Within r²SCAN+U, Sr$_2$NiAsO$_6$ (#225) is found to have a unscreened plasma energy of free electrons of 1.38 eV, a lowest plasmon of 1.41 eV, a width of clear window above plasmon of 2.60 eV, a sunlight absorbed by an opaque piece of 79 %, a daylight through a 10 nm film of 96 % and a mean interband ε2 from 800 to 2500 nm of 5.1. Within HSE06, NbO$_2$F (#19) is found to have a calculated least direct gap of 4.46 eV and a calculated band gap with spin-orbit coupling of 4.33 eV. Measurements on NbO2F (alloy, Pm-3m) find a band gap of 3.1 eV (diffuse reflectance) and a band gap of 3.29 eV (UV-vis diffuse reflectance). chalcopyrite CdSiAs$_2$ was studied in PBEsol, with HSE06's band energies, where its acoustic phonons' share of the electrons' resistance, to the nearest 5% equals 5 %, its momentum relaxation time of electrons equals 230 fs, its electron mobility from full matrix elements, along the best axis equals 5000 cm²/(V s), its size of the Seebeck coefficient with 10¹⁸ electrons per cm³, by that model equals 170 μV/K, its electrons' density-of-states mass on HSE06's bands equals 0.09 mₑ and its electron mobility in the basal plane, where the crystal is tetragonal, trigonal or hexagonal equals 4100 cm²/(V s). Within r²SCAN+rVV10, N$_2$H$_4$·H$_2$O (#152) is found to have an electrons per atom (filled shells, O 2p) of 5.1, a band centre from the valence band top (filled shells, O 2p) of -3.36 eV, an electrons per atom (filled shells, N 2p) of 3.8, a band centre from the valence band top (filled shells, N 2p) of -4.27 eV, an electrons per atom (filled shells, H 1s) of 0.4 and a band centre from the valence band top (filled shells, H 1s) of -6.17 eV.